Simulation summary

[r2SCAN] Y2NiIr [Amm2, No. 38]: density = 8.54 g/cm³, cohesive energy = 5.65 eV/atom, states at Fermi level = 0.59 per eV per atom
[PBEsol] rutile SnO2 [P42/mnm, No. 136], -2.4% (001) biaxial strain: bulk modulus = 220 GPa [experiment: unstrained SnO2 (cassiterite, P42/mnm): bulk modulus = 218 GPa (isothermal)]
[PBEsol] GaAlSb2 [P-4m2, No. 115]: electron effective mass = 0.11 m_e
[a hybrid's calculation of manganese's light (HSE06 ΔSCF on r2SCAN+U's structure, scaled to measurement)] TlMgCl3 [P63/mmc, No. 194]: energy of Mn²⁺'s emission = 1.73 eV
[PBE] Sc2Ga2AlN5 [I4mm, No. 107]: lattice constant a = 3.112 Å, lattice constant c = 21.33 Å, density = 5.246 g/cm³, mean distance to the nearest neighbour = 2.069 Å
[r2SCAN+rVV10] CaCdSb2 [P4/nmm, No. 129]: magnetic moment = 0.00 μB/atom
[PBEsol] Mg2Si [Fm-3m, No. 225], -1.5% (001) biaxial strain: lowest optical phonon at the zone centre (negative if imaginary) = 256.3 cm⁻¹
[r2SCAN] NiI [P-3m1, No. 164]: volume = 25.5 Å³/atom
[PBEsol] HgGeBr6, free-standing 2D crystal: ionization potential = 6.78 eV
[r2SCAN+D4] BiI3 [C2/m, No. 12]: holes' least distance to the next band, among the states near their edge = 0.05 eV, hole mass in the lightest direction = 0.77 mₑ, hole mass in the heaviest direction = 30.6 mₑ, holes' distance to the next band at their edge = 0.10 eV, limited density-of-states mass of the electrons = 1.07 mₑ
[PET-OMAD-S (machine-learned potential)] B1 ZnO, under 6 GPa: volume = 9.4 Å³/atom [experiment: ZnO (P63mc) at ambient pressure: volume = 11.90 Å³/atom (298 K, diffraction)]
[PBE] KLu3O5 [Cmcm, No. 63]: formation energy = -3.08 eV/atom
[PBE] YP [Fm-3m, No. 225], at the lattice parameters of LaP: density of states within about 0.2 eV of the Fermi level = 0.069 states/eV per atom
[r2SCAN+rVV10] CuI [Pa-3]: magnetic moment = 0.00 μB/atom
[PBE] Re2Si [I4/mmm, No. 139]: density = 16.13 g/cm³, energy above competing phases = 3 meV/atom, cohesive energy = 6.96 eV/atom, states at Fermi level = 0.42 per eV per atom
[r2SCAN] pyrochlore KTaO3: formation energy = -2.88 eV/atom [experiment: KTaO3 (perovskite, Pm-3m): formation enthalpy = -1408 kJ/mol (powder, calorimetry)]